* CaScAu2Si2 [#187]: r²SCAN (remark: metallic, and in good metals electrons carry most of the heat) ratio of bulk modulus to shear modulus 1.63, longitudinal sound velocity 4.58 km/s, shear wave velocity 2.66 km/s, average speed of sound 2.95 km/s, θ_D 328 K, minimum lattice thermal conductivity 0.77 W/m-K
* MnFe3Pd12 [#123]: r²SCAN (remark: metallic, and in good metals electrons carry most of the heat) ratio of bulk modulus to shear modulus 2.61, longitudinal sound velocity 5.04 km/s, shear wave velocity 2.54 km/s, average speed of sound 2.84 km/s, θ_D 347 K, minimum lattice thermal conductivity 0.95 W/m-K
* Ga27As26N [F-43m]: r²SCAN ratio of bulk modulus to shear modulus 1.53, longitudinal sound velocity 5.10 km/s, shear wave velocity 3.01 km/s, average speed of sound 3.34 km/s, θ_D 353 K, minimum lattice thermal conductivity 0.78 W/m-K
* Hf6FeAl2 [P-62m]: r²SCAN (remark: metallic, and in good metals electrons carry most of the heat) ratio of bulk modulus to shear modulus 1.81, longitudinal sound velocity 4.26 km/s, shear wave velocity 2.40 km/s, average speed of sound 2.67 km/s, θ_D 296 K, minimum lattice thermal conductivity 0.70 W/m-K
* Y4Co2InGe4 [C2/m]: r²SCAN (remark: metallic, and in good metals electrons carry most of the heat) ratio of bulk modulus to shear modulus 1.45, longitudinal sound velocity 5.15 km/s, shear wave velocity 3.09 km/s, average speed of sound 3.42 km/s, θ_D 376 K, minimum lattice thermal conductivity 0.86 W/m-K
* skutterudite LaOs4Sb12: r²SCAN (remark: metallic, and in good metals electrons carry most of the heat) ratio of bulk modulus to shear modulus 1.77, longitudinal sound velocity 4.50 km/s, shear wave velocity 2.55 km/s, average speed of sound 2.84 km/s, θ_D 292 K, minimum lattice thermal conductivity 0.64 W/m-K; vs expt.: Debye temperature = 270 K (single crystal, calorimetric, relaxation calorimetry)
* LaNiRuGa2 [#119]: r²SCAN (remark: metallic, and in good metals electrons carry most of the heat) ratio of bulk modulus to shear modulus 2.38, longitudinal sound velocity 4.51 km/s, shear wave velocity 2.34 km/s, average speed of sound 2.62 km/s, θ_D 297 K, minimum lattice thermal conductivity 0.74 W/m-K
* La4N2S3 [#15]: r²SCAN ratio of bulk modulus to shear modulus 2.14, longitudinal sound velocity 4.66 km/s, shear wave velocity 2.50 km/s, average speed of sound 2.80 km/s, θ_D 289 K, minimum lattice thermal conductivity 0.65 W/m-K